Calculated properties

sodium azide (NaN3) (R-3m) by DFT (r2SCAN) -> high-frequency dielectric constant 2.27, lattice contribution to the static dielectric constant 2.30, index of refraction 1.51, birefringence magnitude 0.404, sub-gap reflectivity R 0.041, optical polarizability 4.08 Å³ per formula unit; vs experiment: electronic permittivity = 2.2, refractive index = 1.52 (along c), size of the birefringence = 0.36 (at 589 nm)
Zr3Ni4Bi2Sb2 (I-42m) by DFT (r2SCAN) -> high-frequency dielectric constant 19.0, lattice contribution to the static dielectric constant 3.98, index of refraction 4.36, birefringence magnitude 0.002, sub-gap reflectivity R 0.393, optical polarizability 46.8 Å³ per formula unit
calcium metatantalate (CaTa2O6) (Pnma) by HSE06+D3 -> high-frequency dielectric constant 4.27
barium diselenide (BaSe2) (C2/c) by r2SCAN and r2SCAN+rVV10 -> high-frequency dielectric constant 6.60, lattice contribution to the static dielectric constant 4.20, index of refraction 2.57, birefringence magnitude 0.991, sub-gap reflectivity R 0.193, optical polarizability 15.4 Å³ per formula unit
CaMg2Se3 (Immm) by DFT (r2SCAN) -> high-frequency dielectric constant 5.59, lattice contribution to the static dielectric constant 14.3, index of refraction 2.37, birefringence magnitude 0.014, sub-gap reflectivity R 0.165, optical polarizability 19.4 Å³ per formula unit
Sr3Al2O6 (R-3) by hybrid DFT (HSE06) -> high-frequency dielectric constant 2.91, lowest zone-center optical phonon frequency -82 cm-1, maximum zone-center phonon frequency with LO-TO splitting 937 cm-1
tantalum(V) oxide (Ta2O5) (C2/m) by hybrid DFT (HSE06) -> high-frequency dielectric constant 4.39, index of refraction 2.09, birefringence magnitude 0.273, sub-gap reflectivity R 0.125, optical polarizability 12.2 Å³ per formula unit; vs experiment: Ta2O5 (phase not stated): electronic permittivity = 4.84 (from refractive index squared), refractive index = 2.28 (at 400 nm)
Y3CuO6 (P-1) by DFT (r2SCAN) -> high-frequency dielectric constant 5.21, lattice contribution to the static dielectric constant 10.8, index of refraction 2.28, birefringence magnitude 0.477, sub-gap reflectivity R 0.153, optical polarizability 17.9 Å³ per formula unit
henmilite (Ca2Cu[B(OH)4]2(OH)4) (P-1) by r2SCAN and HSE06 (remark: has imaginary modes) -> high-frequency dielectric constant 2.54, index of refraction 1.59, birefringence magnitude 0.044, sub-gap reflectivity R 0.052, optical polarizability 19.6 Å³ per formula unit, highest polar longitudinal optical phonon frequency 3804 cm-1; vs experiment: refractive index = 1.615 (henmilite, at 589 nm, greatest principal value)
FeSbSe (P2_1/c) by hybrid DFT (HSE06) -> high-frequency dielectric constant 20.3, index of refraction 4.50, birefringence magnitude 0.593, sub-gap reflectivity R 0.405, optical polarizability 11.1 Å³ per formula unit
lanthanum disilicate (La2Si2O7) (P2_1/c) by hybrid DFT (HSE06) -> high-frequency dielectric constant 3.07, index of refraction 1.75, birefringence magnitude 0.068, sub-gap reflectivity R 0.075, optical polarizability 15.6 Å³ per formula unit; vs experiment: La2Si2O7 (phase not stated): refractive index = 1.762 (at 589 nm, greatest principal value)
BaCa3F8 (Pm-3m) by hybrid DFT (HSE06) -> high-frequency dielectric constant 2.16, index of refraction 1.47, birefringence magnitude 0.000, sub-gap reflectivity R 0.036, optical polarizability 11.9 Å³ per formula unit
MgIn2F4 (C2/c) by DFT (r2SCAN) -> high-frequency dielectric constant 4.50, lattice contribution to the static dielectric constant 11.6, index of refraction 2.12, birefringence magnitude 0.349, sub-gap reflectivity R 0.129, optical polarizability 15.0 Å³ per formula unit
CdZnTe2 (P-4m2) by r2SCAN and r2SCAN+rVV10 -> high-frequency dielectric constant 7.69, lattice contribution to the static dielectric constant 2.82, index of refraction 2.77, birefringence magnitude 0.009, sub-gap reflectivity R 0.221, optical polarizability 20.6 Å³ per formula unit
CsZr2(PO4)3 (R-3c) by hybrid DFT (HSE06) -> high-frequency dielectric constant 2.86, index of refraction 1.69, birefringence magnitude 0.042, sub-gap reflectivity R 0.066, optical polarizability 24.6 Å³ per formula unit
Ca3AlN3 (P21/c) by hybrid DFT (HSE06) -> high-frequency dielectric constant 4.96, index of refraction 2.23, birefringence magnitude 0.031, sub-gap reflectivity R 0.145, optical polarizability 13.8 Å³ per formula unit
Al2SnO5 (Cmcm) by DFT (r2SCAN) -> high-frequency dielectric constant 3.25, lattice contribution to the static dielectric constant 12.4, index of refraction 1.80, birefringence magnitude 0.097, sub-gap reflectivity R 0.082, optical polarizability 8.95 Å³ per formula unit
BaCrSi4O10 (P4/ncc) by r2SCAN+U and HSE06 -> high-frequency dielectric constant 2.57, lattice contribution to the static dielectric constant 3.75, index of refraction 1.60, birefringence magnitude 0.009, sub-gap reflectivity R 0.054, optical polarizability 18.9 Å³ per formula unit
CoRe2O8 (P-3m1) by r2SCAN+U+rVV10 and HSE06 (remark: has imaginary modes) -> high-frequency dielectric constant 3.12, index of refraction 1.77, birefringence magnitude 0.086, sub-gap reflectivity R 0.077, optical polarizability 16.7 Å³ per formula unit, highest polar longitudinal optical phonon frequency 1035 cm-1
CrO(PO4) (Pnma) by r2SCAN+U and HSE06 -> high-frequency dielectric constant 3.54, lattice contribution to the static dielectric constant 3.54, index of refraction 1.88, birefringence magnitude 0.172, sub-gap reflectivity R 0.093, optical polarizability 9.18 Å³ per formula unit
SrPt(PO4)2 (C2/c) by DFT (r2SCAN) -> high-frequency dielectric constant 3.55, lattice contribution to the static dielectric constant 4.13, index of refraction 1.88, birefringence magnitude 0.147, sub-gap reflectivity R 0.094, optical polarizability 16.9 Å³ per formula unit
MgAlON (Pca2_1) by DFT (r2SCAN) -> high-frequency dielectric constant 3.49, lattice contribution to the static dielectric constant 3.57, index of refraction 1.87, birefringence magnitude 0.067, sub-gap reflectivity R 0.092, optical polarizability 4.81 Å³ per formula unit
GaAlN2 (Pmc2_1) by DFT (r2SCAN) -> high-frequency dielectric constant 4.76, lattice contribution to the static dielectric constant 4.21, index of refraction 2.18, birefringence magnitude 0.038, sub-gap reflectivity R 0.138, optical polarizability 5.78 Å³ per formula unit; vs experiment: Al0.5Ga0.5N (alloy, P63mc): electronic permittivity = 4.4 (film, in the basal plane, infrared ellipsometry)
AcGaO3 (R-3c) by r2SCANh -> high-frequency dielectric constant 4.31, lowest zone-center optical phonon frequency 48 cm-1, maximum zone-center phonon frequency with LO-TO splitting 733 cm-1